Computed values

V3Zn6Al2Ga (C2/m), at 2 GPa; PBEsol; lowest zone-center optical phonon frequency (negative if imaginary): 123.9 1/cm
Mg8AuSn2 (Immm); r2SCAN; shortest Mg–Au bond length: 2.65 Å; shortest Mg–Sn bond length: 3.01 Å; shortest Mg–Mg bond length: 3.07 Å
HfTiAg2Ge4 (P4mm); r2SCAN; formation energy: -0.24 eV per atom
Ga3P2As (I-4m2), -1% biaxial strain in the (001) plane; optB88-vdW; calculated bandgap energy: 1.32 eV
ordered Mg0.5Hg0.5SiP2 (I-4), N at an interstitial site; the study of a defect (r2SCAN, against HSE06's band edges); defect formation energy at mid-gap under the most favorable growth conditions: 3.18 eV; energy to form the interstitial from its elemental reservoir at a mid-gap Fermi level: 1.17 eV
Bi4V2O11 (P1); r2SCAN; energy above the ground-state hull: 80 meV per atom; cohesive energy: 4.73 eV per atom; density: 6.20 g/cm³; ΔH_f (incl. SOC): -1.697 eV per atom
KB4O6F (Cc); HSE06; calculated bandgap energy: 7.97 eV
HfCo2Au (P4/mmm); rVV10; formation energy: -0.29 eV per atom
Pnma Co2Si(001)/I-42d SiO2(100) contact; r2SCAN+rVV10 with HSE06 band edges (remark: this method failed a lab check: a barrier's change between two metals on one substrate); Schottky barrier Φ_n: 3.36 eV; Schottky barrier Φ_p: 4.47 eV
Fe3CoS6 (R-3); PBEsol+SOC; magnetic moment: 0.26 μ_B/atom
Ca3SbN (Pm-3m); HSE06; calculated bandgap energy: 1.10 eV
Pt5AgZn4 (P4/mmm); r2SCAN; absorption cross section per unit volume of a small sphere in water from 400 to 700 nm: 20 μm²/μm³; absorption cross section per unit volume of a small sphere in water from 700 to 1350 nm: 5.5 μm²/μm³
CaCu5-type LaNi5; r2SCAN; modulus of rigidity (G): 62.2 GPa; Young's modulus: 164 GPa; Poisson coefficient: 0.31; density: 8.56 g/cm³; inverse volume compressibility: 146 GPa; A_U: 0.20; vs experimental value: shear modulus = 55.5 GPa (single crystal), Young's modulus = 162.8 GPa (0 K, resonant ultrasound), Poisson's ratio = 0.31 (ultrasound), density = 8.3 g/cm³, bulk modulus = 126.8 GPa (single crystal)
Ca2Pt3GaAl4 (P-4m2); r2SCAN; imaginary part of the dielectric constant due to interband transitions at 0.5 eV: 56; imaginary part of the dielectric constant due to interband transitions at 0.75 eV: 43; imaginary part of the dielectric constant due to interband transitions at 1 eV: 40; imaginary part of the dielectric constant due to interband transitions at 1.25 eV: 30; imaginary part of the dielectric constant due to interband transitions at 1.5 eV: 23; imaginary part of the dielectric constant due to interband transitions at 2 eV: 17
AgCuZrTe3 (C2/m); HSE06 with spin–orbit coupling; S (undoped, 300 K): 290 uV/K; S (undoped, 600 K): 105 uV/K; S (undoped, 900 K): 65 uV/K
ordered ZnGeAs0.5P1.5(11-1) (C2), ZnGeP2 termination above ZnGeAsP, from the bulk band edges; HSE06; surface ionization energy: 5.51 eV
MgFe2Rh3 (P4/mmm); r2SCAN; K_0: 177 GPa
RbPbNpO6 (Imma), 237Np Mössbauer spectroscopy; r2SCAN; Np Mössbauer isomer shift with respect to NpAl2: -82 mm/s; Np quadrupole coupling constant: -75.75 mm/s; principal EFG component V_zz at the Np site: -38.7 ×10²¹ V/m²; Np-site field-gradient asymmetry parameter: 0.18
BaAuZnSn2 (I-4m2); r2SCAN; per-atom electron population of the occupied Sn(5s) states: 1.6; barycentre of the filled part of the Sn 5s band referenced to the Fermi energy: -7.45 eV; per-atom electron population of the occupied Sn(5p) states: 3.5; barycentre of the filled part of the Sn 5p band referenced to the Fermi energy: -2.69 eV
Cd2Zn4S3Se3 (P3m1); r2SCAN; m_e*: 0.15 m_e
ZnWO3 (C2/c); r2SCAN+U; site magnetic moment (max.): 0.96 μB; saturation magnetization: 0.00 T; FM stabilisation energy against the most favourable competing order: -9 meV per magnetic atom
Cs2CdI2Cl2 (I4/mmm); r2SCAN+rVV10; Cl NQCC (absolute value): 21.6 MHz; Cl NQR frequency ν_NQR (highest line): 10.8 MHz
ordered Rb0.5Li0.5PbI3 (R3); r2SCAN+rVV10; calculated minimum vertical gap between the valence and conduction bands: 2.63 eV; calculated band-gap energy (incl. SOC): 1.55 eV
Sn2Te3 (Pnma); HSE06; calculated bandgap energy: 0.44 eV
ScHfCo2 (P4/mmm); r2SCAN; scandium 3d density of states at the Fermi energy per eV per scandium atom: 0.26; hafnium 5d density of states at the Fermi energy per eV per hafnium atom: 0.43; cobalt 3d density of states at the Fermi energy per eV per cobalt atom: 0.16
Sr2CoGaO5 (Cmc21); r2SCAN+U; modulus of rigidity (G): 53.2 GPa; Young's modulus: 137 GPa; Poisson coefficient: 0.29; density: 5.45 g/cm³; inverse volume compressibility: 105 GPa; A_U: 0.64
Tl3Cu2Br4Cl2 (I4/mmm); r2SCAN+rVV10; saturation magnetization: 0.010 T; DOS spin polarization at E_F: -9 %
Ba3YInS6 (R-3c), electrons; HSE06 with spin–orbit coupling; thermopower at 300 K for a doping level of 1e+18 cm⁻³: -430 uV/K; thermopower at 300 K for a doping level of 1e+19 cm⁻³: -241 uV/K; thermopower at 300 K for a doping level of 1e+20 cm⁻³: -114 uV/K
ordered Ba0.5Sr0.5Se0.75Te0.25 (I4/mmm), at 4 GPa; LDA; calculated minimum vertical band gap: 1.772 eV
V4Sn2CN (P-3m1); r2SCAN; vanadium 3d density of states at the Fermi energy per eV per vanadium atom: 0.88; tin 5s density of states at the Fermi energy per eV per tin atom: 0.019; tin 5p density of states at the Fermi energy per eV per tin atom: 0.19; carbon 2p density of states at the Fermi energy per eV per carbon atom: 0.056; nitrogen 2p density of states at the Fermi energy per eV per nitrogen atom: 0.082
Zr3O (R-3c); r2SCAN+D3(BJ)-ATM; volume: 17.8 A^3/atom; vs experimental value: volume = 17.83 Å³/atom (diffraction)
MgZn7S4O4 (Cm); SevenNet-l3i5 (machine-learned potential); formation energy: -1.16 eV per atom